DFT results

SrAg7F12 (Cm)
functional: r2SCAN meta-GGA
formation energy per atom: -1.7 eV per atom

Ca2ZrSi4O12 (P21/m)
functional: r2SCAN with spin–orbit coupling
energy separation of the spin-split valence bands: 0.00 meV
valence-band spin-splitting coefficient α: 0.00 eV Å
conduction-electron spin splitting: 0.00 meV
conduction band spin splitting parameter α_c: 0.00 eV Å

Sc10Ge6C (P-31m, trigonal), (0001) face, terminated by half a plane of Sc, with 3 Ge beneath
functional: r2SCAN meta-GGA
scalar surface stress ½ Tr f (positive if tensile): 0.3 N/m

AgAl3As2Se2 (P-4m2), As vacancy
functional: r2SCAN with HSE06 band edges
remark: further charges may be stable
(+1/-1) charge transition level above the VBM: 1.11 eV
(+1/-1) charge transition level below the CBM: 0.95 eV
(-1/-3) charge transition level above the VBM: 2.01 eV
(-1/-3) charge transition level below the CBM: 0.06 eV

Tl4USe5 (I4/m, tetragonal)
functional: r2SCAN+rVV10 shifted to the HSE06 gap
calculated absorption onset relative to the band gap: 0.08 eV
direct-transition absorption onset at α = 10 × 10⁴ cm⁻¹: 1.65 eV
589 nm absorption coefficient due to k-conserving transitions: 19 per μm
photovoltaic efficiency limit of a 0.5 μm film from direct optical transitions: 29.2 %

HfGaSi (Cmcm)
functional: r2SCAN meta-GGA
R at λ = 450 nm: 56 %
R at λ = 550 nm: 48 %
R at λ = 633 nm: 45 %
R at λ = 650 nm: 45 %

Fe2Pd4Au3 (C2/m)
functional: r2SCAN meta-GGA
Fe atomic magnetic moment μ(Fe): 3.41 μB

InZr5S8 (C2/m)
functional: r2SCAN meta-GGA
R at λ = 450 nm: 27 %
R at λ = 550 nm: 20 %
R at λ = 633 nm: 21 %
R at λ = 650 nm: 23 %

Mg13Ir (C2/m, monoclinic)
functional: r2SCAN meta-GGA
density of states at the Fermi energy including spin-orbit interaction: 0.31 per eV per atom
binding energy per atom relative to free atoms (SOC included): 2.15 eV per atom

TlCaSCl (R3m, rhombohedral)
functional: r2SCAN+rVV10
formation energy per atom: -1.8 eV per atom

CsBr2 (C2/m)
functional: DFT (PBEsol)
lowest optical-branch frequency at the BZ center (negative for an imaginary mode): 14.73 cm⁻¹
average high-frequency dielectric constant: 3.759
polarization-averaged long-wavelength refractive index: 1.939

purple bronze TlMo6O17, start: r²SCAN
functional: G₀W₀@r2SCAN
Fermi-level renormalisation factor Z from single-shot GW on r²SCAN: 0.64
G0W0 band narrowing at the Fermi level (r2SCAN starting point): -13 %
occupied bandwidth from G₀W₀ on top of r²SCAN: 0.95 eV

Ca4H5(NH)(NH2) (Cm)
functional: r2SCAN meta-GGA
calculated direct gap E_g^dir: 3.22 eV

CsMoCl6 (R3m, rhombohedral)
functional: HSE06 hybrid DFT
calculated direct gap E_g^dir: 1.50 eV

Ag3Cl2F (I4/mmm, tetragonal)
functional: r2SCAN meta-GGA
formation energy per atom: -0.8 eV per atom

MnRhZn2 (I4/mmm)
functional: r2SCAN meta-GGA
unscreened Drude plasma frequency ħω_p: 6.27 eV
minimum unscreened plasma energy over polarizations: 5.81 eV
lowest-energy plasmon: 14.56 eV
solar absorptance α_s (opaque): 41 %
fraction of daylight transmitted by a 10-nm-thick film: 20 %
spectral width of the indefinite-permittivity range: 0.00 eV

U4RuPt (P1)
functional: r2SCAN meta-GGA
density of states at the Fermi energy including spin-orbit interaction: 1.51 per eV per atom

Ca2LaTaN4 (Pmn21, orthorhombic), calculated at 600 K
functional: r2SCAN meta-GGA
50% thermal conductivity accumulation frequency: 49 cm⁻¹
90% thermal conductivity accumulation frequency: 161 cm⁻¹

SnSe2 (Fd-3m, cubic), p-type carriers
functional: HSE06 with spin–orbit coupling
largest ratio of power factor to scattering time at 300 K: 65 ×10¹⁰ W/(m K² s)
largest ratio of power factor to scattering time at 600 K: 92 ×10¹⁰ W/(m K² s)
largest ratio of power factor to scattering time at 900 K: 110 ×10¹⁰ W/(m K² s)

monoclinic ZrO2, C–Ga defect pair (CO–GaZr)
functional: HSE06 hybrid DFT
remark: the host may rearrange around C_O–Ga_Zr(+5); C_O–Ga_Zr(+5) may not be converged; C_O(+6) may not be converged; the host may rearrange around Ga_Zr(+2)
complex binding energy (Fermi level at the host's own trapped hole's level, energy cost of separating the pair): 1.53 eV

GeTeO5 (P21/c, monoclinic)
functional: HSE06 hybrid DFT
calculated direct gap E_g^dir: 2.50 eV

Ta7Fe17Al8 (Fm-3m, cubic), double counting: fixed, bands: r2scan, kelvin: 600
functional: r2SCAN+DMFT at 600 K with a fixed double counting, paramagnetic, with an assumed rate for phonons
DMFT-calculated specific electrical resistance at 600 K: 1135 μΩ cm
Seebeck coefficient S of the paramagnetic phase at T = 600 K from DMFT: -79 uV/K

Na3PuHf2Te6 (C2/m, monoclinic)
functional: HSE06 hybrid DFT
calculated band gap: 0.0 eV

Ti2RuIn (P4/mmm, tetragonal)
functional: r2SCAN meta-GGA
R at λ = 450 nm: 52 %
R at λ = 550 nm: 56 %
R at λ = 633 nm: 61 %
R at λ = 650 nm: 61 %

MgCu2Zn4 (I4/mmm, tetragonal), neutral Cu vacancy (VCu), 28-site supercell, all Δμ = 0 relative to the elemental phases
functional: PET-OMat-S (machine-learned potential)
E_f: 1.0 eV

AgCuS (Pnma, orthorhombic)
functional: DFT (PBEsol)
mean atomic volume: 17 A^3/atom
experimental value: AgCuS (Pmc21): volume 17.58 Å³/atom (13 K, diffraction)

Ga2TaSbO8 (Cmmm, orthorhombic)
functional: r2SCAN meta-GGA
root-mean-square displacement of gallium atoms along a at 298 K: 0.062 angstrom
b-axis RMS displacement of Ga at 298 K: 0.069 angstrom
Ga c-axis RMS displacement at 298 K: 0.055 angstrom
root-mean-square displacement of tantalum atoms along a at 298 K: 0.051 angstrom
b-axis RMS displacement of Ta at 298 K: 0.089 angstrom
Ta c-axis RMS displacement at 298 K: 0.050 angstrom

InGa4P2As3 (Imm2, orthorhombic), uniaxial strain ε = -3% along [010]
functional: HSE06 hybrid DFT
cell parameter a: 4.003 angstrom
lattice constant b: 19.49 angstrom
unit-cell edge length c: 5.734 angstrom
density ρ: 5.051 g/cm3
mean nearest-neighbour distance: 2.401 angstrom
shortest As nearest-neighbour distance: 2.422 angstrom

Ti2V3C4 (C2/m, monoclinic)
functional: HSE06 hybrid DFT
remark: doubtful: it includes the strain energy of another functional's geometry
formation energy per atom: -0.8 eV per atom

C7H8O5 (C2/c, monoclinic)
functional: r2SCAN+rVV10 shifted to the HSE06 gap
direct-transition absorption onset at α = 1 × 10⁴ cm⁻¹: 5.41 eV
calculated absorption onset relative to the band gap: 0.02 eV
direct-transition absorption onset at α = 10 × 10⁴ cm⁻¹: 6.22 eV
589 nm absorption coefficient due to k-conserving transitions: 0.00 per μm
photovoltaic efficiency limit of a 0.5 μm film from direct optical transitions: 0.0 %

NbCrFe (Imma)
functional: r2SCAN meta-GGA
bulk elastic modulus: 189 GPa

AuIn5Te8 (C2), at 300 K
functional: r2SCAN+rVV10
median phonon MFP for thermal transport: 33 nm
thermal-conductivity-weighted median phonon group velocity: 1.3 km s⁻¹
κ-weighted median phonon relaxation time: 22 ps